Calculated properties

bismuth(III) telluride (Bi2Te3) (No. 12), at 1 GPa by GFN1-xTB (tight binding) => volume 27.3 Å³/atom [measured: Bi2Te3 (R-3m) at ambient pressure: volume = 33.87 Å³/atom (diffraction)]
Ag3P2S8 (No. 164) by r2SCAN+rVV10 => formation energy from the elements -0.12 eV atom⁻¹
Fr4HBr3 (Cmmm) by r2SCAN+rVV10 => m*_DOS (electrons) 0.85 mₑ, effective density of states in the conduction band at 300 K 2e+19 cm⁻³, energy of the next conduction band above the lowest one 0.36 eV, hole effective mass m_h* 7.9 mₑ, valence-band density-of-states effective mass 7.5 mₑ, effective DOS N_v (T = 300 K) 5.1e+20 cm⁻³
Mn2SnF6 (No. 162) by r2SCAN+U => modulus of rigidity (G) 19.7 GPa, Young's modulus of elasticity 53.8 GPa, negative ratio of transverse to axial strain 0.36, crystallographic density D_x 4.20 g/cm3, bulk modulus (K) 60.9 GPa, A^U 1.4
AgInSiS4 (No. 82) by r²SCAN => Pugh's ratio B/G 2.54, v_l 3.93 km s⁻¹, transverse elastic wave velocity v_t 2.00 km s⁻¹, Debye velocity 2.24 km s⁻¹, Debye temperature T_D 230 K, minimum lattice thermal conductivity 0.53 W/(m·K)
BaScIn2 (No. 123) by r²SCAN => product of resistivity and electron mean free path along the least favourable axis 27.7 ×10⁻¹⁶ Ω m²
C3N (Cmmm) by r2SCAN+rVV10 => real part of the relative permittivity at 633 nm 3.3, ε″(633 nm) 3.0
Y(SO4)(OH) (P21/c) by r²SCAN => theoretical minimum direct energy gap 6.29 eV
MgRuIrSb (No. 216) by r²SCAN => spectral position of the reflectivity minimum 430 nm, R at the reflectance dip 40 %
Sn4SiGe5 (Imm2), -1% biaxial strain in the (010) plane by MACE-MPA-0 (machine-learned potential) => lowest optical phonon frequency at Γ (imaginary shown as negative) 33.68 cm^-1
Ga3AlBP5 (No. 160) by GFN1-xTB (tight binding) => lowest optical phonon frequency at Γ (imaginary shown as negative) 55.67 cm^-1
magnesium pyrovanadate (Mg2V2O7) (No. 2), Mo at the vanadium position (Mo_V), site 2i at 0.46 0.15 0.36 by r2SCAN with HSE06 band edges (remark: further charges may be stable) => emission FWHM at 300 K for hole capture in charge state 0 0.56 eV